Nb5N2 (space group C222_1) by r²SCAN => theoretical density 8.16 g/cm³, energy relative to the most stable decomposition products 42 meV/atom, crystal binding energy relative to isolated atoms 6.82 eV/atom, Fermi-level density of states 0.57 per eV per atom
enargite-type Cu3PS4 by r2SCAN+rVV10 => theoretical density 4.29 g/cm³, energy relative to the most stable decomposition products -70 meV/atom, crystal binding energy relative to isolated atoms 3.91 eV/atom
amorphous Si53B33Zr14 oxynitride with 37% N by r2SCAN+rVV10 (remark: a learned potential made the glass) => density (d) 2.815 g/cm³, Young's modulus 93.977 GPa, average number of nearest neighbors per cation 3.870, mean bond length 1.703 Å, per-atom formation energy -2.153 eV/atom
Zr6PtSn (space group Pm-3) by r²SCAN => theoretical density 8.465 g/cm³, mean distance to the closest neighbouring atom 2.779 Å, lattice parameter along the a axis 5.528 Å, Pt-site bond length averaged over the 12 nearest neighbours 3.070 Å
CuZr2Si (space group I-4m2) by r²SCAN => theoretical density 6.37 g/cm³, energy relative to the most stable decomposition products 37 meV/atom, crystal binding energy relative to isolated atoms 5.60 eV/atom, Fermi-level density of states 0.62 per eV per atom
Ir2BaAs2 (space group I4/mmm) by r²SCAN => theoretical density 10.38 g/cm³, mean distance to the closest neighbouring atom 2.653 Å, lattice parameter along the a axis 4.068 Å, c 12.99 Å, Ba-site bond length averaged over the 16 nearest neighbours 3.630 Å [experimental value: a = 4.052, c = 12.787 Å (polycrystal, 295 K, powder X-ray diffraction)]
Ti3MnB4 (space group Pmmm) by r²SCAN => theoretical density 5.16 g/cm³, energy relative to the most stable decomposition products 17 meV/atom, crystal binding energy relative to isolated atoms 6.12 eV/atom, Fermi-level density of states 0.25 per eV per atom
amorphous As5Te49Se46 by r2SCAN+rVV10 (remark: a learned potential made the glass) => mass per unit volume 5.13 g/cm³
VAl2LiN4 (space group Pmn2_1) by r²SCAN => theoretical density 3.26 g/cm³, energy relative to the most stable decomposition products 34 meV/atom, crystal binding energy relative to isolated atoms 5.36 eV/atom
Ga3Li (space group P4_2/mnm) by r²SCAN => theoretical density 5.14 g/cm³, energy relative to the most stable decomposition products 306 meV/atom, crystal binding energy relative to isolated atoms 2.47 eV/atom, Fermi-level density of states 0.33 per eV per atom
Zn5Te4Se (space group I-4) by r²SCAN => theoretical density 5.57 g/cm³, energy relative to the most stable decomposition products 9 meV/atom, crystal binding energy relative to isolated atoms 2.51 eV/atom
Bi2Sc4SeS (space group I-4m2) by r²SCAN => theoretical density 6.315 g/cm³, mean distance to the closest neighbouring atom 2.714 Å, lattice parameter along the a axis 5.737 Å, c 11.32 Å, Sc-site bond length averaged over the 6 nearest neighbours 2.860 Å
BeXeF2 (space group C222_1) by r2SCAN+rVV10 => theoretical density 3.56 g/cm³, energy relative to the most stable decomposition products 97 meV/atom, crystal binding energy relative to isolated atoms 3.98 eV/atom
BaSrRh2Co2As4 (space group C222) by r²SCAN => theoretical density 7.128 g/cm³, mean distance to the closest neighbouring atom 2.574 Å, lattice parameter along the a axis 5.573 Å, lattice constant b 12.71 Å, c 5.577 Å, average distance d_avg from Sr to the 8 nearest atoms 3.337 Å
Ca4LiNaSb2O2 (space group P4/mmm) by r2SCAN+rVV10 => theoretical density 3.83 g/cm³, energy relative to the most stable decomposition products 34 meV/atom, crystal binding energy relative to isolated atoms 4.20 eV/atom
amorphous As38Ge22Te40 by r2SCAN+rVV10 (remark: a learned potential made the glass) => density (d) 5.195 g/cm³, Young's modulus 22.592 GPa, CN_avg 2.840, mean bond length 2.588 Å, per-atom formation energy 0.083 eV/atom
CuBaAsSe3 (space group P2_1/m) by r2SCAN+rVV10 => theoretical density 5.72 g/cm³
Zr5O3 (space group C2/c) by r²SCAN => theoretical density 6.82 g/cm³, energy relative to the most stable decomposition products 59 meV/atom, crystal binding energy relative to isolated atoms 6.78 eV/atom, Fermi-level density of states 0.25 per eV per atom
WPtSi4 (space group Cmce) by r²SCAN => theoretical density 9.10 g/cm³, energy relative to the most stable decomposition products 197 meV/atom, crystal binding energy relative to isolated atoms 5.58 eV/atom, Fermi-level density of states 0.19 per eV per atom
olivine-type Ca2SiSe4 by r²SCAN => theoretical density 3.54 g/cm³, energy relative to the most stable decomposition products 1 meV/atom, crystal binding energy relative to isolated atoms 4.26 eV/atom
LuCl2Br (space group C2/m) by r2SCAN+D3(BJ) => theoretical density 4.527 g/cm³, mean distance to the closest neighbouring atom 2.626 Å, lattice parameter along the a axis 6.640 Å, lattice constant b 11.90 Å, c 6.389 Å, lattice angle β of the conventional cell 108.8 °
Ca10O(AsO4)6 (space group P-6) by r²SCAN => theoretical density 3.57 g/cm³, energy relative to the most stable decomposition products 11 meV/atom, crystal binding energy relative to isolated atoms 5.18 eV/atom
Sn3Pt2CoHf3 (space group Imm2) by r²SCAN => theoretical density 12.05 g/cm³, energy relative to the most stable decomposition products 18 meV/atom, crystal binding energy relative to isolated atoms 5.83 eV/atom, Fermi-level density of states 0.61 per eV per atom
MgSe (space group P6_3/mmc) by r²SCAN => theoretical density 3.49 g/cm³, energy relative to the most stable decomposition products 48 meV/atom, crystal binding energy relative to isolated atoms 3.54 eV/atom [experimental value: MgSe (phase not stated): density 4.21 g/cm³, cohesive energy 662 kJ/mol (heats of formation)]